First-principles data

Crystal  Symmetry  System  measured  Theory  Remark  Result
monoclinic Hf₂CuGe  P2₁/m  -  -  DFT (r2SCAN)  -  electric field gradient Vzz at Cu 1.50 ×10²¹ V/m²; EFG asymmetry parameter η at the Cu site 0.88; unsigned quadrupole coupling constant (QCC) of Cu 7.95 MHz; highest Cu NQR frequency 4.46 MHz; electric field gradient Vzz at Ge -0.78 ×10²¹ V/m²; EFG asymmetry parameter η at the Ge site 0.94
orthorhombic LuF₃  Pmmn  -  -  hybrid DFT (HSE06)  -  electron band mass 0.57 m₀
orthorhombic BaLa₂S₄  Pnma  -  -  r2SCAN+rVV10  -  bulk modulus divided by modulus of rigidity 1.91; longitudinal sound velocity 4.49 km/s; shear-wave speed cs 2.49 km/s; average elastic wave velocity vm 2.77 km/s; TD 273 K; minimal lattice thermal conductivity (k_min) 0.58 W/(m K)
tetragonal YTi₂Co₂  I4/mmm  (100) slab, 16.4 Å thick film  -  DFT (r2SCAN)  -  mean NN distance 2.435 angstrom; geometric slab thickness excluding atomic radii 14.34 angstrom; closest atom–atom distance 2.207 angstrom
rhombohedral Rb₇Na₃Er₄(IO₃)F₂₁  R3m  -  -  hybrid DFT (HSE06)  4f levels left out  calculated band-gap energy 6.6 eV
monoclinic Hf₂ZrNi₄As₄  Pm  -  -  DFT (r2SCAN)  -  elastic tensor component C46 -1.4 GPa
beta-PtO₂  -  -  -  DFT (r2SCAN)  -  average net Bader charge per Pt atom 1.70 e; average net Bader charge per O atom -0.85 e
cubic perovskite BaMoO₃  Pm3̄m  -  -  r2SCAN+rVV10  -  mean density of states in a window of roughly ±0.4 eV centred on EF 0.377 states/eV per atom
Ba3YIrO6  R-3c  -  -  DFT (r2SCAN)  -  electric field gradient Vzz at O 8.53 ×10²¹ V/m²; EFG asymmetry parameter η at the O site 0.07; unsigned quadrupole coupling constant (QCC) of O 5.28 MHz; highest O NQR frequency 1.58 MHz
monoclinic W₃MoS₄Te₄  Cm  -  -  r2SCAN+rVV10  -  direction-averaged hole mass mh (harmonic mean) 1.034 m₀
RbZn4Sb3O12  R3  -  -  hybrid DFT (HSE06)  -  calculated band-gap energy 3.6 eV
cubic Pt₃Mg  Pm3̄m  -  formation enthalpy -178 kJ/mol, or -0.461 eV per atom (at 298 K, by solution calorimetry)  rSCAN  -  formation energy -0.6 eV atom⁻¹
tetragonal Ti₄FeIr₃  I4/mmm  -  -  DFT (r2SCAN)  -  shear modulus μ 65.6 GPa; E 179 GPa; Poisson's ratio 0.36; crystal density 11.7 g/cm³; bulk modulus of elasticity 217 GPa; universal anisotropy index A^U 0.89
triclinic Cu₂C₃S₃  P1̄  -  -  HSE06+SOC  -  intrinsic carrier concentration at room temperature 1.6e+20 per cm³; intrinsic carrier concentration at 600 K 2.1e+20 per cm³; intrinsic carrier concentration at 900 K 3e+20 per cm³
orthorhombic LiTiF₅  Immm  -  -  r2SCAN shifted to the HSE06 gap  -  photon energy hν at the 1 per micron onset of direct absorption 6.57 eV; calculated energy difference ΔE (absorption onset minus band gap) 0.46 eV; photon energy hν at the 10 per micron onset of direct absorption 6.89 eV; direct optical absorption coefficient α at λ = 589 nm 0.00 per μm; ideal solar cell efficiency for a 0.5 μm thick absorber with direct absorption only 0.0 %
monoclinic CuMnS₂  Cm  -  -  DFT (r2SCAN)  -  V/N 19 A^3/atom